As measured, LaAlGe (LaPtSi-type tetragonal, I41md, 12 atoms per cell, single crystal, 250 K, single-crystal x-ray diffraction) is found to have a unit-cell volume of 278 Å³.

As measured, C18H18O5 (C2, Z = 2, 298 K, diffraction) is found to have a unit-cell volume of 760 Å³.

As measured, Ca5(AsO4)3F (svabite, P63/m, 42 atoms per cell) is found to have a unit-cell volume of 574 Å³.

As measured, TiSb (P63/mmc, Z = 2, diffraction) is found to have a unit-cell volume of 92 Å³.

As measured, TmPdSn (Fe2P type, P-62m, Z = 3) is found to have a unit-cell volume of 187 Å³.

As measured, ZnS (zincblende, F-43m, Z = 4, 300 K) is found to have a unit-cell volume of 158 Å³.

As measured, CuTh2 (C16, I4/mcm, 12 atoms per cell) is found to have a unit-cell volume of 305 Å³.

As measured, CuTlS2 (chalcopyrite, I-42d, 16 atoms per cell, 298 K) is found to have a unit-cell volume of 348 Å³.

NpIr2 (Fd-3m, Z = 8) was studied experimentally, and its unit-cell volume equals 423 Å³.

Ba3DyRu2O9 (P63/mmc, 30 atoms per cell, diffraction) was studied experimentally, and its unit-cell volume equals 434 Å³.

Rb2Ge4O9 (P-3c1, Z = 6, diffraction) was studied experimentally, and its unit-cell volume equals 1250 Å³.

Ga2O3 (α, R-3c, hexagonal axes, 30 atoms per cell) was studied experimentally, and its unit-cell volume equals 288 Å³.